First-principles data

triclinic S3V2 in P-1; DFT-r2SCAN; formation energy from the elements: -1.2 eV per atom
BiCu3Fe4O12 in Im-3; DFT-r2SCAN; formation energy from the elements: -1.2 eV per atom
rock-salt NSc; DFT-r2SCAN; formation energy from the elements: -2.2 eV per atom; vs expt.: formation enthalpy -75 kcal/mol (298 K)
Hf2Zr8CuAu in I4/mmm; DFT-HSE06; formation energy from the elements: -0.1 eV per atom
rhombohedral Au2Ga2S3Se in R3m; rev-vdW-DF2; formation energy from the elements: -0.2 eV per atom
Nb0.5Gd0.5B2 in P6/mmm, random solid solution; DFT-r2SCAN; formation energy from the elements: -0.7 eV per atom
C15b Ni5Zr; HSEsol; formation energy from the elements: -0.3 eV per atom; vs expt.: formation enthalpy -209.9 kJ/mol (powder, calorimetry)
rhombohedral NiPdSr2 in R3m; r2SCAN+rVV10; formation energy from the elements: -0.2 eV per atom
MgPt2Ni in Cmmm; DFT-PBEsol; formation energy from the elements: -0.4 eV per atom
monoclinic Br6HfSe2Zn3 in P2_1/c; DFT-PBEsol; formation energy from the elements: -1.0 eV per atom
rhombohedral KLiNb2S6 in R3; DFT-PBEsol; formation energy from the elements: -1.1 eV per atom
tetragonal GeO6Ti2 in P4_2/mnm; DFT-r2SCAN; formation energy from the elements: -2.8 eV per atom
trigonal AsCaCd2Sb in P3m1; PET-OMat-S (machine-learned potential); formation energy from the elements: -0.5 eV per atom
tetragonal Co2FePd in P4/mmm; r2SCAN-L (remark: doubtful: it includes the strain energy of another functional's geometry); formation energy from the elements: 0.0 eV per atom
MgIrH2 in P4/mmm; DFT-PBEsol; formation energy from the elements: -0.3 eV per atom
orthorhombic Co2Ge3RhSc3 in Amm2; DFT-PBEsol; formation energy from the elements: -0.8 eV per atom
tetragonal HfPd6Ti in P4/mmm; DFT (LDA) (remark: doubtful: it includes the strain energy of another functional's geometry); formation energy from the elements: -0.8 eV per atom
Mn3Si in Fm-3m; revPBE; formation energy from the elements: -0.3 eV per atom; vs expt.: formation enthalpy -110.5 kJ/mol (cubic, 298 K)
C4H2N2O4 in P212121; r2SCAN+rVV10; formation energy from the elements: -0.6 eV per atom
L21 Ru2SnTi; HSE06, corrected for spin-orbit coupling; formation energy from the elements: -0.8 eV per atom
cubic Co4Ge3SiV4 in P-43m; DFT-PBEsol; formation energy from the elements: -0.5 eV per atom
monoclinic Cr2K2MnS6 in C2/m; DFT-r2SCAN; formation energy from the elements: -1.2 eV per atom
rhombohedral As2HfSr in R-3m; DFT-r2SCAN; formation energy from the elements: -1.3 eV per atom
tetragonal As2Ga4PSb in P-42m; DFT-r2SCAN; formation energy from the elements: -0.4 eV per atom
Ru2AlSi2 in P-3m1; rMS-RPBEl; formation energy from the elements: -0.4 eV per atom
orthorhombic CMn2Tc in Pnma; DFT-PBEsol; formation energy from the elements: -0.1 eV per atom
Ac2MnInO6 in C2/m; r2SCAN+U; formation energy from the elements: -2.9 eV per atom
trigonal Al3BN2P2 in P3m1; r2SCAN+SOC; formation energy from the elements: -0.8 eV per atom
orthorhombic Al3Ga3Y2 in Pmmm; DFT-r2SCAN; formation energy from the elements: -0.5 eV per atom
monoclinic Cl2Te2U in C2/m; r2SCAN+rVV10; formation energy from the elements: -1.4 eV per atom
orthorhombic BrCs2H3K2 in Pmmm; DFT (LDA); formation energy from the elements: -0.7 eV per atom
tetragonal Ga3Ir4V in I4/mmm; DFT-r2SCAN; formation energy from the elements: -0.5 eV per atom